Cl1 Li2 N3 [P4_2/mmc] by PBE → volume 19 Å³/atom
RuIr [R-3m] by LDA → volume 13 Å³/atom
C8 Dy1 La3 [P4/mmm] by r2SCAN → volume 16 Å³/atom
Al1 Cl5 Cr2 Se1 [Cm] by r²SCAN+rVV10 → volume 23 Å³/atom
L12 Au3Cu by PBEsol → volume 16 Å³/atom; vs measured: volume 15.76 Å³/atom (diffraction)
TiSiC2 [P-4m2], -2% biaxial strain in the (110) plane by BLYP → volume 12 Å³/atom
zinc-blende ZnSe [F-43m], -2% uniaxial strain along [001] by Stillinger-Weber (force field) → volume 23 Å³/atom; vs measured: unstrained ZnSe (F-43m): volume 22.55 Å³/atom (diffraction)
Ag2 Se4 W1 [I-42m] by r²SCAN+rVV10 → volume 27 Å³/atom
Se4 Tl2 W1 [C222] by vdW-DF-cx → volume 29 Å³/atom
Ge1 O2 [I4/mcm] by r²SCAN+rVV10 → volume 13 Å³/atom; vs measured: Ge1 O2 (P42/mnm): volume 9.23 Å³/atom (diffraction)
CsCl-type PdBe by PET-OMAD-S (machine-learned potential) → volume 11 Å³/atom; vs measured: volume 11.13 Å³/atom (diffraction)
Bi1 Br1 H2 K6 [Pmn2_1] by r²SCAN+rVV10 → volume 31 Å³/atom